{"formula": "alpha-F2Kr", "sg": "I4/mmm, No. 139", "xc": "rev-vdW-DF2", "formation energy [eV/atom]": -0.2, "expt.": "F2Kr (solid): formation enthalpy 18.8 kJ/mol (298 K)"}
{"formula": "CdRb2Sb2Sr", "sg": "P-4m2, No. 115", "xc": "DFT-PBEsol", "formation energy [eV/atom]": -0.6}
{"formula": "AuCl6CuRb", "sg": "P1, No. 1", "xc": "r2SCAN+U+rVV10", "formation energy [eV/atom]": -0.9}
{"formula": "GeRh4VZn2", "sg": "P4/mmm, No. 123", "xc": "DFT-r2SCAN", "formation energy [eV/atom]": -0.5}
{"formula": "Sc6IrCo", "sg": "I4/mmm", "xc": "DFT-PBEsol", "formation energy [eV/atom]": -0.3}
{"formula": "Hg4SSe3", "sg": "Pmm2, No. 25", "xc": "PET-OMat-S+D3(BJ) (machine-learned potential)", "formation energy [eV/atom]": -0.2}
{"formula": "Mn7Na32O32Ti", "sg": "P1, No. 1", "xc": "r2SCAN+U", "formation energy [eV/atom]": -1.8}
{"formula": "xenotime-type LuO4P", "xc": "HSEsol", "formation energy [eV/atom]": -3.2, "expt.": "formation enthalpy -1956 kJ/mol (powder, 298.15 K, oxide-melt solution calorimetry)"}
{"formula": "AgMgPd2", "sg": "P4/mmm, No. 123", "xc": "MS1", "remark": "doubtful: it relaxed to a cell whose proportions differ from the given one's by over 8%", "formation energy [eV/atom]": -0.5}
{"formula": "BiCd4Cs4P2Sb", "sg": "P4mm, No. 99", "case": "SL with (m, n) = (2, 2)", "xc": "OFR2", "remark": "doubtful: it includes the strain energy of another functional's geometry", "formation energy [eV/atom]": -0.4}
{"formula": "Ag2La2S3Se3Sr2", "sg": "Cm, No. 8", "xc": "PBEsol+D3(BJ)", "remark": "doubtful: it includes the strain energy of another functional's geometry", "formation energy [eV/atom]": -1.7}
{"formula": "Sb2Ti3V3", "sg": "R32, No. 155", "xc": "DFT-r2SCAN", "formation energy [eV/atom]": -0.3}
{"formula": "CuIn3Sb2Te2", "sg": "P-4m2, No. 115", "xc": "DFT-r2SCAN", "formation energy [eV/atom]": -0.3}
{"formula": "Ge2NpRu2", "sg": "I4/mmm, No. 139", "xc": "DFT-r2SCAN", "formation energy [eV/atom]": -0.5}
{"formula": "K2FeGe3Se8", "sg": "P21", "xc": "revPBE", "remark": "it relaxed far from the starting structure", "formation energy [eV/atom]": -0.5}
{"formula": "BiO4Pt3", "sg": "Pm-3n, No. 223", "xc": "DFT-r2SCAN", "formation energy [eV/atom]": -0.5}
{"formula": "CoFeMoSi", "sg": "F-43m, No. 216", "xc": "DFT (LDA)", "remark": "doubtful: it includes the strain energy of another functional's geometry", "formation energy [eV/atom]": -0.2}
{"formula": "As5PSr8", "sg": "I-4, No. 82", "xc": "r2SCAN+rVV10", "formation energy [eV/atom]": -1.3}
{"formula": "Al2Cu", "sg": "I4/mmm, No. 139", "xc": "DFT-HSE06", "formation energy [eV/atom]": -0.1, "expt.": "Al2Cu (I4/mcm): formation enthalpy -9.75 kcal/mol, or -0.141 eV/atom (298 K)"}
{"formula": "GaN2Sc", "sg": "R3m, No. 160", "xc": "DFT-HSE06", "formation energy [eV/atom]": -1.1}
{"formula": "As2GeLa6Te3", "sg": "C2/m, No. 12", "xc": "r2SCAN+rVV10", "formation energy [eV/atom]": -1.8}
{"formula": "galena (PbS)", "sg": "Fm-3m", "xc": "DFT-PBE", "formation energy [eV/atom]": -0.5, "expt.": "formation enthalpy -100.4 kJ/mol (298 K)"}
{"formula": "HfS", "sg": "I41md", "xc": "DFT-r2SCAN", "formation energy [eV/atom]": -1.7}
{"formula": "Ca2Cu3", "sg": "P-3m1, No. 164", "xc": "r2SCAN+SOC", "formation energy [eV/atom]": -0.1}